Computed values

* ScAs3S6 [P2_1/m], free carriers (electrons): HSE06+SOC thermopower S with 1e+18 carriers/cm³ at 300 K -500 μV K⁻¹, thermopower S with 1e+19 carriers/cm³ at 300 K -304 μV K⁻¹, thermopower S with 1e+20 carriers/cm³ at 300 K -120 μV K⁻¹
* BAsSe4 [I-4]: r2SCAN+rVV10 E above hull 69 meV/atom, cohesive energy (E_coh) 3.43 eV atom⁻¹, ρ_calc 4.67 g/cm3
* a-O62.5Al25Si12.5, aluminum-site cobalt: HSE06 (remark: this method missed its lab check; a learned potential made the glass; HSE06 spreads holes too much in silica) σ of the vertical level E − EV over sites, q = +1 → 0 0.19 eV, σ of the vertical level E − EV over sites, q = 0 → -1 0.46 eV, σ of the vertical level E − EV over sites, q = -1 → 0 0.43 eV, σ of the vertical level E − EV over sites, q = -2 → -1 0.81 eV
* CaAl2Si2-type BaMg2As2 [P-3m1]: r2SCAN+rVV10 bulk-to-shear modulus ratio 1.36, longitudinal speed of sound 4.91 km/s, shear sound velocity 2.99 km/s, mean sound velocity vm 3.31 km/s, Debye temperature 329 K, lower limit of lattice thermal conductivity 0.68 W/(m·K)
* Lu2BiO2(101) surface [I4/mmm], Bi-terminated, with O beneath and, on the other side, O-terminated, with Lu beneath: r2SCAN averaged surface energy E_surf 0.99 J/m^2, tensile surface stress averaged over both faces and all in-plane directions 0.3 N/m
* K6InSb3 [P1]: r2SCAN+rVV10 calculated Eg^dir 1.11 eV, calculated Eg (with SOC) 0.98 eV
* beta-Nb2N: r2SCAN R(450 nm) 53 %, R(550 nm) 54 %, R(633 nm) 56 %, R(650 nm) 56 %
* Ba2PuHfO6 [R-3]: r2SCAN total magnetic moment per atom 0.0 μ_B/atom
* AgZrZn2 [P4/mmm]: SOGGA lowest optical-branch frequency at the BZ center (negative for an imaginary mode) 121.0 cm-1
* Ba3PoSe2 [P-3m1]: r2SCAN shifted to the HSE06 gap+SOC n(E ⊥ c) at 589 nm 2.70, n (E ∥ c, λ = 589 nm) 2.65
* Ni5Sb2(101) surface [C2/m], Ni5Sb2-terminated, with Ni5Sb2 beneath: r2SCAN surface energy 1.3 J/m^2
* MgYPd [P6_3/mmc]: PET-OMat-S (machine-learned potential) (remark: without LO-TO splitting) highest Γ-point phonon frequency 291 cm-1
* Ba2HfSnO6 [Fm-3m]: r2SCAN E_form -3.1 eV atom⁻¹
* Mg2Au3 [I4/mmm]: r2SCAN R(450 nm) 70 %, R(550 nm) 79 %, R(633 nm) 81 %, R(650 nm) 81 %
* GaRuNbO6 [P2/c]: r2SCAN calculated electronic band gap 0.0 eV
* FrPbI2Br [P4/mmm]: r2SCAN+rVV10 ab-plane effective electron mass 0.14 mₑ, me*[001] 0.94 mₑ
* BaIn [Cmcm]: r2SCAN K0 24 GPa
* Sc3PtIn2 [Cmmm]: r2SCAN R(450 nm) 48 %, R(550 nm) 50 %, R(633 nm) 51 %, R(650 nm) 51 %
* Mo2ReSnS8 [Cm], molybdenum-site vanadium, substitution level 1/4: r2SCAN+rVV10 electronic density of states near the Fermi level (within about 0.4 eV) 0.194 states/eV per atom
* K2ScTlCl6 [R3]: r2SCAN (remark: doubtful: it includes the strain energy of another functional's geometry) E_form -2.1 eV atom⁻¹
* Ti5Al11 [P4mm]: r2SCAN shear modulus 90.5 GPa, Young's modulus 216 GPa, Poisson's coefficient ν 0.19, ρ_calc 3.55 g/cm3, hydrostatic bulk modulus 117 GPa, universal elastic anisotropy (AU) 0.10
* Li3Tl2 [R-3m]: r2SCAN wavelength of the dip in R(λ) 620 nm, reflectance at the dip 57 %
* CaGeO3 perovskite [Pnma]: LAK E_form -2.5 eV atom⁻¹; vs measured: CaGeO3 (P-1): formation enthalpy = -1280 kJ/mol, or -2.66 eV/atom (298 K, thermochemical tables)
* TlPO3 [P2_1/c]: r2SCAN elastic stiffness constant C11 34.3 GPa, elastic stiffness constant C12 19.4 GPa, elastic stiffness constant C13 27.1 GPa, elastic stiffness constant C22 59.2 GPa, elastic stiffness constant C23 21.4 GPa, elastic stiffness constant C33 43.6 GPa
* rocksalt CaO: r2SCAN mean CLTE (100 K) 4.4 10⁻⁶/K, mean CLTE (200 K) 9.6 10⁻⁶/K, mean CLTE (300 K) 11.6 10⁻⁶/K, mean CLTE (400 K) 12.4 10⁻⁶/K, mean CLTE (500 K) 12.8 10⁻⁶/K, mean CLTE (700 K) 13.2 10⁻⁶/K; vs measured: linear thermal expansion coefficient = 13.8 10⁻⁶/K (cubic, 293 to 1273 K)
* edgarbaileyite (Hg6Si2O7), hydrogen at an interstitial site, in equilibrium with the host's decomposition products: r2SCAN with HSE06 band edges (remark: further charges may be stable) defect formation energy of the +1 charge state for EF at the valence band edge -0.49 eV, defect formation energy of the 0 charge state for EF at the valence band edge 1.81 eV
* Tb4SiBr6 [Pbam]: r2SCAN+rVV10 visible light transmission (VLT) through a 10 nm film 48 %, hyperbolic bandwidth 1.04 eV, average interband ε₂ between 800 and 2500 nm 0.70
* PtZnGa2 [Cmcm]: r2SCAN NN Pt–Zn separation 2.56 Å, Ga–Ga nearest-neighbor distance 2.57 Å
* Cu2GaCrO4 [P-3m1]: HSE06 calculated electronic band gap 2.9 eV; vs measured: CuGa0.5Cr0.5O2 (alloy, rhombohedral delafossite, R-3m): optical gap = 3.2 eV (film, 10 K, UV-Vis transmittance)
* hexagonal ScB2(0001) grown on cubic HfO2(111), coincidence cell 2: r2SCAN+rVV10 shortest nearest-neighbor distance across the interface 2.05 Å, interface dipole Δ 0.718 eV
* Fe2CoGe [P4/mmm], +1% equibiaxial strain in (100): LDA (VWN) electronic density of states near the Fermi level (within about 0.2 eV) 0.989 states/eV per atom, average electron speed at the Fermi level 1.773 10⁵ m/s, degree of spin polarisation around EF -70.73 %, maximum spin magnetic moment on a single atom 2.343 μB
* BaMgAu2In [I-4m2]: r2SCAN volume-normalised absorption cross-section of a small spherical particle in water over 400–700 nm 26 μm²/μm³, volume-normalised absorption cross-section of a small spherical particle in water over 700–1350 nm 4.9 μm²/μm³